## AgAl₂AsSe₂ (I-4m2, No. 119)
HSE results
calculated smallest direct gap: 1.89 eV

## MgNiAl₄O₈ (R3m, No. 160)
HSE results
calculated smallest direct gap: 5.17 eV

## CsRbCd2Sb2 (P-3m1)
HSE results
calculated smallest direct gap: 0.75 eV
calculated SOC-corrected band gap: 0.53 eV
calculated smallest direct gap including spin–orbit coupling (SOC): 0.53 eV

## Ca2CdBiSb (Cmc21)
r2SCAN+rVV10 results
calculated smallest direct gap: 0.47 eV
calculated SOC-corrected band gap: 0.00 eV

## pyrochlore Y₂Ge₂O₇
HSE results
calculated smallest direct gap: 5.31 eV
calculated SOC-corrected band gap: 5.19 eV

## zinc-blende GaSb (F-43m)
HSEsol results
calculated smallest direct gap: 0.89 eV
crystallographic density D_x: 5.67 g cm⁻³
formation energy with respect to competing phases: -228 meV/atom
experiment: band gap 0.68 eV (zinc-blende, direct), density 5.6 g/cm³ (solid at its melting point)

## CoSc₂ZrO₆ (Ibca, No. 73)
r2SCAN+U results
calculated smallest direct gap: 3.76 eV

## Rb₃CuF₇ (P4/mbm, No. 127)
HSE results
calculated smallest direct gap: 0.57 eV

## SnGe4Te5 (Immm)
HSE results
calculated smallest direct gap: 0.24 eV
calculated SOC-corrected band gap: 0.11 eV
calculated smallest direct gap including spin–orbit coupling (SOC): 0.11 eV

## Sr2Nb2O7 (Cmcm)
HSE results
calculated smallest direct gap: 3.82 eV
calculated SOC-corrected band gap: 3.81 eV
experiment: Sr2Nb2O7 (layered perovskite, Cmc21): band gap 3.9 eV

## Li2BaSnSe4 (I-42m)
HSE results
calculated smallest direct gap: 2.60 eV
calculated SOC-corrected band gap: 2.60 eV
calculated smallest direct gap including spin–orbit coupling (SOC): 2.60 eV
experiment: band gap 2.18 eV (tetragonal), band gap 2.18 eV (powder)

## Na5CaTaP4 (Cc)
r²SCAN results
calculated smallest direct gap: 1.92 eV
calculated SOC-corrected band gap: 1.72 eV

## MgGa(CN₂)₂(OH) (P1, No. 1)
r2SCANh results
calculated smallest direct gap: 4.20 eV
calculated SOC-corrected band gap: 4.08 eV
crystallographic density D_x: 3.04 g cm⁻³
formation energy with respect to competing phases: 138 meV/atom

## GaRhF₆ (P2₁/c, No. 14)
r²SCAN results
calculated smallest direct gap: 1.50 eV

## Cs2TlSn2Br7 (I4/mmm)
r2SCAN+rVV10 results
calculated smallest direct gap: 1.15 eV
calculated SOC-corrected band gap: 0.94 eV

## Cu2InAlS4 (I-42m)
r²SCAN results
calculated smallest direct gap: 0.89 eV

## YBO3 (R-3c)
HSE results
calculated smallest direct gap: 7.06 eV
crystallographic density D_x: 4.14 g cm⁻³
formation energy with respect to competing phases: 35 meV/atom

## Ba₃CaTi₂O₈ (P-3m1, No. 164)
HSE results
calculated smallest direct gap: 5.95 eV
calculated SOC-corrected band gap: 5.93 eV

## Ti₂Se₉ (P-1, No. 2)
HSE results
calculated smallest direct gap: 1.45 eV
calculated SOC-corrected band gap: 1.39 eV

## SrPtBr₄ (I-4m2, No. 119)
r2SCAN+rVV10 results
calculated smallest direct gap: 1.66 eV
calculated SOC-corrected band gap: 1.43 eV

## Cs₂US₂Cl₄ (C2/m, No. 12)
HSE results
calculated smallest direct gap: 2.88 eV
calculated SOC-corrected band gap: 2.51 eV
calculated smallest direct gap including spin–orbit coupling (SOC): 2.55 eV

## C12H9ClN2S (P-1)
HSE results
calculated smallest direct gap: 3.81 eV
calculated SOC-corrected band gap: 3.73 eV

## Sr2PuCl8 (C2/m)
HSE results
calculated smallest direct gap: 2.45 eV

## AgScPaS₄ (Imma, No. 74)
HSE results
calculated smallest direct gap: 1.53 eV

## KTl₂PaS₄ (P2/m, No. 10)
HSE results
calculated smallest direct gap: 2.04 eV
calculated SOC-corrected band gap: 1.36 eV
calculated smallest direct gap including spin–orbit coupling (SOC): 1.74 eV

## NaCr(CO3)2 (R-3)
HSE results
calculated smallest direct gap: 4.88 eV

## chalcopyrite AgInSe₂ (I-42d, No. 122)
HSE results
calculated smallest direct gap: 0.93 eV
calculated SOC-corrected band gap: 0.87 eV
experiment: band gap 1.19 eV (optical transmission edge), band gap 1.18 eV

## Ba3CaRu2O9 (P-3m1)
GW (G₀W₀@r2SCAN) results
calculated smallest direct gap: 2.03 eV
Z(VBM): 0.70
CBM quasiparticle weight Z: 0.69

## Ba2CuF6 (I4/mmm)
HSE results
calculated smallest direct gap: 4.36 eV

## C₈H₁₂BrNO₃ (P1, No. 1)
r2SCAN+rVV10 results
calculated smallest direct gap: 3.54 eV

## Cs₂ScPu₃O₁₂ (C2/m, No. 12)
r2SCAN+U results
calculated smallest direct gap: 1.25 eV
calculated SOC-corrected band gap: 0.91 eV

## Rb₃NpPu₂Se₆ (C2/m, No. 12)
r2SCAN+rVV10 results
calculated smallest direct gap: 0.72 eV